{"formula": "cryolite-type sodium hexafluoronickelate(III) (Na3NiF6)", "xc": "r2SCAN+U", "vibrational entropy at 50 K [J/(mol K)]": 19, "vibrational entropy at 100 K [J/(mol K)]": 70, "vibrational entropy at 200 K [J/(mol K)]": 174, "vibrational entropy at 298 K [J/(mol K)]": 255, "vibrational entropy at 600 K [J/(mol K)]": 416, "vibrational entropy at 1000 K [J/(mol K)]": 540}
{"formula": "Pt4NiAg (101) surface", "sg": "P4/mmm, no. 123", "case": "t_film = 10.7 Å", "xc": "PBEsol+DMFT", "γ [mJ/(mol K²)]": 30.768}
{"formula": "magnesium telluride (MgTe)", "sg": "R-3m, no. 166", "xc": "r2SCAN+rVV10", "vibrational entropy at 50 K [J/(mol K)]": 13.0, "vibrational entropy at 100 K [J/(mol K)]": 30.6, "vibrational entropy at 200 K [J/(mol K)]": 57.4, "vibrational entropy at 298 K [J/(mol K)]": 75.6, "vibrational entropy at 600 K [J/(mol K)]": 109.4, "vibrational entropy at 1000 K [J/(mol K)]": 134.6, "experiment": "MgTe (phase not stated): standard entropy 74.5 J/(mol K) (298 K)"}
{"formula": "Hf4Mo", "sg": "R-3m, no. 166", "xc": "PBEsol+DMFT", "γ [mJ/(mol K²)]": 9.730}
{"formula": "PdRh5Se8", "sg": "F-43m, no. 216", "xc": "r²SCAN", "energy above hull (E_hull) [meV atom⁻¹]": 27, "cohesive energy per atom [eV/atom]": 4.14, "D(EF) [per eV per atom]": 0.63, "γ_band [mJ/(mol K²)]": 20.7, "mass per unit volume [g/cm3]": 7.49}
{"formula": "CrRhNi6", "sg": "P4/mmm, no. 123", "xc": "PBEsol+DMFT", "γ [mJ/(mol K²)]": 80.08}
{"formula": "barium dititanate (BaTi2O5)", "sg": "Cmce, no. 64", "xc": "r2SCAN, harmonic", "r2SCAN first phonon gap ω_top/ω_bottom (no gap = 1)": 1, "zero-point energy (ZPE) calculated with r2SCAN [meV atom⁻¹]": 64.7, "r2SCAN phonon entropy Sph(298 K) [J/(mol K)]": 168.0}
{"formula": "VPt3Zn2", "sg": "P4/mmm, no. 123", "xc": "PBEsol+DMFT", "γ [mJ/(mol K²)]": 9.678}
{"formula": "B-type lutetia (Lu2O3)", "xc": "r²SCAN", "vibrational entropy at 50 K [J/(mol K)]": 10.5, "vibrational entropy at 100 K [J/(mol K)]": 34.0, "vibrational entropy at 200 K [J/(mol K)]": 78.5, "vibrational entropy at 298 K [J/(mol K)]": 115.5, "vibrational entropy at 600 K [J/(mol K)]": 193.0, "vibrational entropy at 1000 K [J/(mol K)]": 254.5, "experiment": "Lu2O3 (cubic, Ia-3): standard entropy 110 J/(mol K) (298 K)"}
{"formula": "La2NiN2", "sg": "I4/mmm, no. 139", "xc": "r2SCAN, quasi-harmonic to first order, at constant pressure, with the electrons' part, if any", "constant-pressure heat capacity Cp at 300 K computed with the r2SCAN functional [J/(mol K)]": 111.0}
{"formula": "TiMo2SnS8", "sg": "P2/m, no. 10", "xc": "PBEsol+DMFT", "γ [mJ/(mol K²)]": 32.42}
{"formula": "L12 TiAl3", "sg": "Pm-3m", "xc": "PBEsol+DMFT", "γ [mJ/(mol K²)]": 5.792}
{"formula": "kesterite copper zinc tin sulfide (Cu2ZnSnS4)", "xc": "r²SCAN", "heat capacity at constant volume (50 K) [J/(mol K)]": 56.0, "heat capacity at constant volume (100 K) [J/(mol K)]": 110.4, "heat capacity at constant volume (200 K) [J/(mol K)]": 164.0, "heat capacity at constant volume (298 K) [J/(mol K)]": 181.6, "heat capacity at constant volume (600 K) [J/(mol K)]": 195.2, "heat capacity at constant volume (1000 K) [J/(mol K)]": 197.6, "experiment": "heat capacity 190 J/(mol K) (polycrystal, 295 K, relaxation calorimetry)"}
{"formula": "TiMoSi3C5", "sg": "P3m1, no. 156", "case": "+2% (0001) biaxial strain", "xc": "PBEsol+DMFT", "γ [mJ/(mol K²)]": 6.61}
{"formula": "Ag7Se3S", "sg": "Cm", "xc": "r²SCAN", "energy above hull (E_hull) [meV atom⁻¹]": 43, "cohesive energy per atom [eV/atom]": 2.87, "D(EF) [per eV per atom]": 0.38, "γ_band [mJ/(mol K²)]": 9.7, "mass per unit volume [g/cm3]": 7.01}
{"formula": "CuMgZn2Se4", "sg": "I-42m, no. 121", "xc": "r²SCAN", "energy above hull (E_hull) [meV atom⁻¹]": 76, "cohesive energy per atom [eV/atom]": 3.10, "D(EF) [per eV per atom]": 0.65, "γ_band [mJ/(mol K²)]": 12.24, "mass per unit volume [g/cm3]": 4.82}
{"formula": "MnCo2Al3", "sg": "P4/mmm, no. 123", "xc": "r²SCAN", "energy above hull (E_hull) [meV atom⁻¹]": 15, "cohesive energy per atom [eV/atom]": 4.36, "D(EF) [per eV per atom]": 0.30, "γ_band [mJ/(mol K²)]": 4.20, "mass per unit volume [g/cm3]": 5.84}
{"formula": "MgHfPt2", "sg": "Cmcm, no. 63", "xc": "r²SCAN", "energy above hull (E_hull) [meV atom⁻¹]": 28, "cohesive energy per atom [eV/atom]": 5.90, "D(EF) [per eV per atom]": 0.49, "γ_band [mJ/(mol K²)]": 4.64, "mass per unit volume [g/cm3]": 14.23, "DFT+SOC formation energy [eV/atom]": -1.015}
{"formula": "melt-quenched amorphous Co0.81Sc0.12B0.07", "xc": "r²SCAN", "remark": "a learned potential made the glass", "phonon contribution to the entropy at 300 K [k_B per atom]": 3.51, "vibrational zero-point energy [meV atom⁻¹]": 38.7}
{"formula": "amorphous Ge28Se37S35", "xc": "r2SCAN+rVV10", "remark": "a learned potential made the glass", "phonon contribution to the entropy at 300 K [k_B per atom]": 4.27, "vibrational zero-point energy [meV atom⁻¹]": 35.7}
{"formula": "Mg2MnRuAs2", "sg": "Ibam", "xc": "r²SCAN", "energy above hull (E_hull) [meV atom⁻¹]": 109, "cohesive energy per atom [eV/atom]": 3.59, "D(EF) [per eV per atom]": 0.31, "γ_band [mJ/(mol K²)]": 4.38, "mass per unit volume [g/cm3]": 5.78}
{"formula": "Mo2PtNiSi2", "sg": "F-43m, no. 216", "xc": "PBEsol+DMFT", "γ [mJ/(mol K²)]": 28.608}
{"formula": "ordered LaPd2Ga0.5Al0.5", "sg": "P-3m1, no. 164", "xc": "r²SCAN", "energy above hull (E_hull) [meV atom⁻¹]": 16, "cohesive energy per atom [eV/atom]": 4.72, "D(EF) [per eV per atom]": 0.50, "γ_band [mJ/(mol K²)]": 4.68, "mass per unit volume [g/cm3]": 8.02}
{"formula": "Pd5As", "sg": "C2/m, no. 12", "xc": "r²SCAN", "energy above hull (E_hull) [meV atom⁻¹]": 0.0, "cohesive energy per atom [eV/atom]": 4.17, "D(EF) [per eV per atom]": 0.49, "γ_band [mJ/(mol K²)]": 6.96, "mass per unit volume [g/cm3]": 11.12, "experiment": "Pd5As (monoclinic): density 11.33 g/cm³ (single crystal, measured density)"}
{"formula": "BeMnAl2O6", "sg": "Pnma, no. 62", "xc": "a learned potential, quasi-harmonic to first order, at constant pressure, without any electrons' part, on a structure that the potential relaxed and DFT didn't", "heat capacity at constant pressure at 300 K by a learned potential [J/(mol K)]": 157}
{"formula": "V2PSe2", "sg": "R-3m, no. 166", "xc": "PBEsol+DMFT", "γ [mJ/(mol K²)]": 16.060}
{"formula": "SmCr2Si2", "sg": "I4/mmm", "xc": "PBEsol+DMFT", "γ [mJ/(mol K²)]": 35.785}
{"formula": "ScNi15Al4", "sg": "P4/mmm", "xc": "r²SCAN", "energy above hull (E_hull) [meV atom⁻¹]": 8, "cohesive energy per atom [eV/atom]": 4.82, "D(EF) [per eV per atom]": 0.55, "γ_band [mJ/(mol K²)]": 26.0, "mass per unit volume [g/cm3]": 7.63}
{"formula": "TiWP", "sg": "P-62m, no. 189", "xc": "r²SCAN", "energy above hull (E_hull) [meV atom⁻¹]": 55, "cohesive energy per atom [eV/atom]": 6.17, "D(EF) [per eV per atom]": 0.33, "γ_band [mJ/(mol K²)]": 2.31, "mass per unit volume [g/cm3]": 10.18, "DFT+SOC formation energy [eV/atom]": -0.805}
{"formula": "TaMo2N3", "sg": "R32, no. 155", "xc": "PBEsol+DMFT", "γ [mJ/(mol K²)]": 8.664}
{"formula": "MnTi5S10", "sg": "P-3m1, no. 164", "xc": "r2SCAN+rVV10", "energy above hull (E_hull) [meV atom⁻¹]": 59, "cohesive energy per atom [eV/atom]": 5.15, "D(EF) [per eV per atom]": 0.22, "γ_band [mJ/(mol K²)]": 8.5, "mass per unit volume [g/cm3]": 3.45}
{"formula": "HfTaCAs", "sg": "P-3m1, no. 164", "xc": "r²SCAN", "energy above hull (E_hull) [meV atom⁻¹]": 0.0, "cohesive energy per atom [eV/atom]": 7.12, "D(EF) [per eV per atom]": 0.15, "γ_band [mJ/(mol K²)]": 1.36, "mass per unit volume [g/cm3]": 12.43, "DFT+SOC formation energy [eV/atom]": -0.923}